Simulation summary

La2Pm3PuN6 (C2/m)
functional: r²SCAN
V/N: 17 Å3/atom

CrZn5 (P-62m)
functional: r²SCAN
V/N: 14 Å3/atom

rhombohedral yttrium bromide (R-3)
functional: MACE-MPA-0+D3(BJ) (machine-learned potential)
V/N: 35 Å3/atom

monoclinic CaSb2F8 (C2/m)
functional: r2SCAN+rVV10
V/N: 16 Å3/atom

monoclinic RhCoRu2Ni2 (Cm), P = 16 GPa
functional: HSE06
remark: doubtful: the cell isn't fully relaxed
V/N: 12 Å3/atom

rhombohedral B5P3Sb2 (R3m)
functional: GGA-PBEsol
V/N: 14 Å3/atom

monoclinic AlGaTe3 (Cc), ε_biax = +2% in the (100) plane
functional: LDA
V/N: 31 Å3/atom

triclinic C4H5N3O5 (P-1)
functional: rVV10
V/N: 9 Å3/atom
observed: volume = 9.84 Å³/atom (170 K, diffraction)

rhombohedral BaPt2Zn (R-3m)
functional: r²SCAN
V/N: 24 Å3/atom

tetragonal Ta3Au5 (P4/mmm)
functional: BEEF-vdW
V/N: 18 Å3/atom

Zn2STe (P3m1)
functional: r2SCAN+D3(BJ)-ATM+SOC
V/N: 24 Å3/atom

rhombohedral YSbO3 (R3m)
functional: CAM-B3LYP
V/N: 18 Å3/atom

tetragonal Mg2Zn3O5 (I-4m2), P = 3 GPa
functional: GGA-PBEsol
V/N: 12 Å3/atom

triclinic LaGeO2(PO4) (P-1)
functional: r2SCAN+rVV10
V/N: 11 Å3/atom

rhombohedral RbK2LaF6 (R3)
functional: r²SCAN
V/N: 22 Å3/atom

ZnAl2HfN4 (I-42m)
functional: r2SCAN+SOC
V/N: 12 Å3/atom